DFT results

1. Ta4VCr5 (P4/mmm, tetragonal): MACE-MPA-0 (machine-learned potential) volume per atom 14.6 A^3/atom
2. Zr5S2 (C2/c, monoclinic): r2SCAN volume per atom 19.6 A^3/atom
3. BaAu2GeSe4 (I222): r²SCAN+rVV10 volume per atom 27.5 A^3/atom
4. LaIrBiO6 (P312, trigonal): HSE06 volume per atom 14.5 A^3/atom
5. CaMgS2 (R-3m): r2SCAN volume per atom 20.2 A^3/atom
6. Mo3S4Se2 (Cm, monoclinic), at 4 GPa: rev-vdW-DF2 volume per atom 17.4 A^3/atom
7. C28H24Co2N6O12 (P-1, triclinic): r²SCAN+rVV10 volume per atom 9.4 A^3/atom
8. DyRhGe (Pnma, orthorhombic): r2SCAN volume per atom 18.6 A^3/atom
9. Sr2Sb2Te (I4/mmm, tetragonal): r²SCAN+rVV10 volume per atom 33.1 A^3/atom
10. CaIn2SnN4 (Pmn21, orthorhombic): r²SCAN+rVV10 volume per atom 15.9 A^3/atom
11. Tl2BiInI6 (R3): r²SCAN+rVV10 volume per atom 45.0 A^3/atom
12. FrPaO3 (Fd-3m): r2SCAN volume per atom 20.5 A^3/atom
13. Na2MnBr6 (P21/c, monoclinic): r²SCAN+U+rVV10 volume per atom 26.3 A^3/atom
14. Tl2Mo7O22 (C2/c, monoclinic): r2SCAN volume per atom 15.0 A^3/atom
15. magnesium oxide (Fm-3m, cubic): optPBE-vdW volume per atom 9.6 A^3/atom; vs observed: volume 9.33 Å³/atom (diffraction)
16. Zn4SeTe3 (Cmmm): SCAN+rVV10 volume per atom 21.7 A^3/atom
17. NiCu6Sn (Pmmn, orthorhombic): r2SCAN volume per atom 12.7 A^3/atom
18. MgTi3Ir4 (R-3m, rhombohedral): r2SCAN volume per atom 14.9 A^3/atom
19. Sc2MgZr (P4mm, tetragonal): r2SCAN volume per atom 23.8 A^3/atom
20. PdPtSn2S8 (P-1, triclinic), +1.2% (100) biaxial strain: PET-MAD-S 1.6+D3(BJ) (machine-learned potential) volume per atom 21.1 A^3/atom
21. MgPt4 (Imma, orthorhombic): r2SCAN volume per atom 15.6 A^3/atom
22. Ca2OTe (P4/nmm, tetragonal): MS-B86bl volume per atom 23.9 A^3/atom
23. ScFeCr2O6 (R3, rhombohedral): r2SCAN (remark: not the ground state) volume per atom 10.3 A^3/atom
24. CuIn2SnBi (P3m1, trigonal): optB88-vdW volume per atom 27.6 A^3/atom